cubic perovskite BaMoO3 in Pm-3m
functional: r2SCAN
formation energy: -2.64 eV/atom
expt.: formation enthalpy = -1228 kJ/mol, or -2.546 eV/atom (cubic perovskite, powder, 298.15 K, oxygen bomb calorimetry)